Al₂NiCo₃ (No. 8) by HSEsol => DOS near EF (about ±0.2 eV) 0.260 states/eV per atom, near-EF spin polarization -15.50 %, maximum local spin moment 1.789 μB
Ga₂CoTi₂ (No. 141) by r²SCAN => free-carrier plasma frequency 2.38 eV, rms Fermi velocity ⟨v_F²⟩^(1/2) 2.68 ×10⁵ m/s, ρλ 24.5 ×10⁻¹⁶ Ω m², minimum plasma frequency 1.75 eV, largest principal value of ωp 2.63 eV, figure of merit ρλ along the optimal transport axis 20.5 ×10⁻¹⁶ Ω m²
NbTiHf₂N (No. 123) by r²SCAN => average volume per atom 16.5 Å³ per atom
behoite (BeO₂H₂), mobile electrons by r2SCAN + SOC => maximum PF/τ at room temperature 3.0 ×10¹⁰ W/(m K² s), maximum PF/τ at 600 K 8.5 ×10¹⁰ W/(m K² s), maximum PF/τ at 900 K 15 ×10¹⁰ W/(m K² s)
LiFr₂SbCl₆ (No. 225) by r2SCAN+rVV10 shifted to the HSE06 gap => lowest photon energy with direct absorption coefficient α_dir ≥ 10 μm⁻¹ 4.17 eV, absorption coefficient at 589 nm from direct transitions 0.00 per μm, ideal solar cell efficiency η (thickness L = 0.5 μm, direct absorption) 0.0 %
ZnCu₂SiS₄ (No. 31), mobile electrons by r2SCAN + SOC => Seebeck coefficient at 600 K and a carrier concentration of 1e+18 cm⁻³ -439 uV/K, Seebeck coefficient at 600 K and a carrier concentration of 1e+19 cm⁻³ -252 uV/K, Seebeck coefficient at 600 K and a carrier concentration of 1e+20 cm⁻³ -139 uV/K, Seebeck coefficient at 600 K and a carrier concentration of 1e+21 cm⁻³ -88 uV/K
Na5SnP3 (P21/c) by r²SCAN => energy offset between the first and second valence bands 0.00 eV
GeO₂ (No. 122) by r2SCAN shifted to the HSE06 gap => n⊥c (λ = 589 nm) 1.62, RI at 589 nm (along c) 1.59; vs expt.: GeO2 (P3221): refractive index = 1.695 (single crystal, at 589 nm, in the basal plane, polarizing microscope); GeO2 (α-quartz type, P3121): refractive index = 1.735 (along c)
C₃H₇NO₂ (No. 19) by r2SCAN+rVV10 => effective mass of electrons along the crystallographic b axis 4.0 m0, me* along a 4.9 m0, electron mass parallel to the c-axis 5.4 m0
NaSrLaZn3O6 (P212121) by HSE06 => calculated direct band gap 3.96 eV
AlRuCoZr (No. 216) by r²SCAN => E_f -0.62 eV/atom
Ti(HPO4)2·H2O (P21/c) by HSE06 => calculated direct band gap 4.97 eV, calculated band-gap energy (incl. SOC) 4.94 eV
MnPdO₂ (No. 166), lattice fixed to that of PdCoO₂ by GGA-PBEsol (remark: doubtful) => minimum optical phonon frequency ω_min at the Γ point (imaginary modes negative) 148.3 cm^-1
ZrSe₂ (No. 194) by HSE06 => calculated band gap 0.53 eV; vs expt.: ZrSe2 (1T, P-3m1): band gap = 1.2 eV
La7Ir2Sn2 (Imm2) by r²SCAN => density of states at the Fermi level with spin-orbit coupling 0.94 per eV per atom
B1 InP, uniaxially strained by -1.5% along [111] by HSE06 => average volume per atom 20.5 Å³ per atom; vs expt.: unstrained InP (F-43m): volume = 25.27 Å³/atom (diffraction)